Computed values

When U2BeC2 in I4/mmm is calculated with r2SCAN, the crystallographic density Dx is 12.26 g cm⁻³, the E_coh per atom is 6.25 eV per atom and the electronic density of states at the Fermi level N(EF) is 0.854 per eV per atom. We ran r2SCAN on Mo2SiP in P-6m2 and found that its ΔEf is -0.51 eV per atom. We ran PET-MAD-S 1.6 (machine-learned potential) on cubic boron arsenide (-2.25% uniaxial deformation along [110]) and found that its direction-averaged lattice contribution to the thermal conductivity at room temperature is 1220 W/mK and its average lattice thermal conductivity of the isotopically pure crystal at room temperature is 1387 W/mK. In experiments on unstrained BAs (zincblende, F-43m), the thermal conductivity is 11.4 W/(cm K). We ran PBEsol on Mo3Nb in Cmmm (remark: without LO-TO splitting) and found that its highest optical phonon frequency at Γ is 264 cm-1. When CuMnGe in P6_3mc is calculated with r2SCAN, the largest atom-resolved magnetic moment is 3.95 μB, the μ_0M_s is 1.04 T, the Fermi-level spin polarization magnitude is 26 % and the E(lowest non-FM order) − E(FM) is 51 meV per magnetic atom. When B1 titanium carbide (biaxial ε∥ = -0.8%, (110) plane) is calculated with MEAM (force field), the wavenumber of the lowest-lying optical phonon at the Brillouin zone centre (negative if imaginary) is 682.9 cm-1. When Tl2I3Br in I4mm (gap: HSE06, wavelength: 1550, thickness: 500) is calculated with r2SCAN+rVV10 with independent particles and HSE06's gap, where absorption reaches 1 per μm (remark: by direct transitions alone, 0.39 eV above the indirect gap), the E(α = 1 μm⁻¹) is 2.52 eV. We ran r2SCAN on cubic antimony trioxide and found that its crystallographic density Dx is 5.37 g cm⁻³, its energy relative to the most stable decomposition products is -57 meV/atom and its E_coh per atom is 4.13 eV per atom. When it is measured, the density is 5.5 g/cm³ (senarmontite, single crystal). When Sb2O3 (phase not stated) is measured, the cohesive energy is 4.14 eV per atom (heats of formation). When K2CrO3 in Cmcm is calculated with r2SCAN, the energy relative to the most stable decomposition products is 59 meV/atom. When rock-salt cesium chloride in Fm-3m is calculated with PBE, the Poisson's ratio (Voigt–Reuss–Hill average) is 0.286, the longitudinal wave speed cL in a polycrystal is 2.550 km/s, the polycrystalline shear wave velocity is 1.396 km/s and the elastic Debye temperature θD is 130.9 K. When CsCl (CsCl structure, Pm-3m) is measured, the transverse speed of sound is 1.585 km/s (polycrystal, derived from elastic constants and density, VRH average) and the Debye temperature is 168 K (from elastic constants, near 0 K). When CsCl (CsCl type, Pm-3m) is measured, the longitudinal speed of sound is 2.809 km/s (298 K, Hill average from single-crystal constants, ultrasonic pulse). When CsCl (Pm-3m) is measured, the Poisson's ratio is 0.27. We ran HSEsol on M'-yttrium tantalate and found that its calculated minimum direct band gap is 5.953 eV. Measurements on YTaO4 (C2/c) find an optical gap of 5.0 eV (single crystal, absorption edge from Tauc plots of polarized transmittance). When lead sulfide in Cmcm is calculated with PBEsol, the high-frequency dielectric constant is 15.55, the frequency of the softest optical mode at the Brillouin-zone center is 30 cm-1 and the frequency of the highest optical mode at the Γ point (LO–TO splitting included) is 252 cm-1. When PbS (NaCl type, Fm-3m) is measured, the electronic permittivity is 18.4 (77 K). We ran PW91 on NbVCB in R3m and found that its calculated Eg is 0.00 eV. When Bi2Sn3Sb6 in R-3m is calculated with r2SCAN+rVV10, the flat-surface absorptance averaged over the solar spectrum is 19 %, the −ε1/ε2 at 633 nm is 1.14 and the reflectivity at 633 nm is 82 %. When GeBiSbTe4 in R3m is calculated with MACE-MPA-0 (machine-learned potential) (remark: doubtful: it includes the strain energy of another functional's geometry), the ΔEf is -0.19 eV per atom. When B2AlN3 in I-4m2 is calculated with LDA, the me* is 0.42 mₑ.